Calculated properties

| Formula | Space group | Case | Theory | Remark | Sommerfeld parameter γ [mJ/(mol K²)] | measured |
|---|---|---|---|---|---|---|
| Ni3In | Pm-3m | +1.2% uniaxial strain along [001] | PBEsol+DMFT | - | 26.544 | Ni3In (P63/mmc): Sommerfeld coefficient 51.6 mJ/(mol K²) (with the phonons' share taken from Ni₃Sn, at a low temperature, from the heat capacity, on a sintered polycrystal) |
| Co21Ga2B6 | Fm-3m | - | PBEsol+DMFT | - | 219.94 | - |
| CoNi₂Cd | P4/mmm | - | PBEsol+DMFT | - | 83.92 | - |
| YRh₄Ge₂ | P4₂/mnm | (001) facet, 3.8 Å film | PBEsol+DMFT | - | 10.395 | - |
| B27 TiSi | - | - | PBEsol+DMFT | - | 1.340 | - |
| Lu₃TiSn₂N₂ | P3m1 | - | PBEsol+DMFT | - | 9.280 | - |
| TiVSi | P4/nmm | - | PBEsol+DMFT | - | 5.220 | - |
| TiB | I41/amd | - | PBEsol+DMFT | - | 2.522 | TiB (Pnma): Sommerfeld coefficient 2.96 mJ/(mol K²) |
| Ir₂CoPt | P4mm | (110) facet, 7.6 Å film | PBEsol+DMFT | - | 22.316 | - |
| TiAlO3 | R-3 | - | PBEsol+DMFT | - | 22.910 | - |
| Mn₂AlB₂ MAB phase | Cmmm | - | PBEsol+DMFT | - | 17.380 | - |
| ScNbSn | P4/nmm | - | PBEsol+DMFT | - | 9.507 | - |
| NbAu | Pmma | - | PBEsol+DMFT | - | 3.804 | - |
| Ni2SSe | P-4m2 | on the lattice of Pt2SSe | PBEsol+DMFT | - | 46.16 | - |
| TiSe2 | R3m | at 0.5 GPa | PBEsol+DMFT | - | 2.049 | - |
| Ti6C5O | C2/m | - | PBEsol+DMFT | - | 7.90 | - |
| W₄Rh | R3̄m | on the lattice of Nb4Rh | PBEsol+DMFT | - | 16.655 | - |
| Ta5Ni | P4/mmm | - | PBEsol+DMFT | - | 19.086 | - |
| ScNiP | Pnma | - | PBEsol+DMFT | - | 0.465 | - |
| CoNiCuAl₃ | P4mm | (110) facet, 6.1 Å film | PBEsol+DMFT | - | 17.190 | - |
| AuNiO₂ | R3̄m | - | PBEsol+DMFT | - | 28.412 | - |
| BaLaPd₂Ga₂ | - | (112̄0) surface slab, about 9 Å thick | PBEsol+DMFT | - | 8.874 | - |
| Cr3N2 | R-3m | - | PBEsol+DMFT | - | 13.265 | - |
| SrRuP | P4/nmm | - | PBEsol+DMFT | - | 4.908 | - |
| BaSrNiBiO₆ | I4̄m2 | - | PBEsol+DMFT | - | 4.00 | - |
| NbCo₂ | P6₃/mmc | -3% biaxial strain in the (10-10) plane | PBEsol+DMFT | - | 18.048 | unstrained NbCo2 (MgCu2 type, Fd-3m): Sommerfeld coefficient 18.9 mJ/(mol K²) |
| RePt3Fe4 | Fmm2 | - | PBEsol+DMFT | not the ground state | 83.20 | - |
| K₂HfRuO₆ | Fm3̄m | - | PBEsol+DMFT | - | 33.60 | - |
| V₃AuN | Pm3̄m | - | PBEsol+DMFT | - | 24.890 | - |
| TiPSe₄ | P2/m | - | PBEsol+DMFT | - | 6.360 | - |
| La2TiZnAs2O2 | P-4m2 | +1.5% uniaxial strain along [100], other dimensions held | PBEsol+DMFT | - | 13.928 | - |
| Mg₆Rh₂Pt | P3̄m1 | - | PBEsol+DMFT | - | 5.832 | - |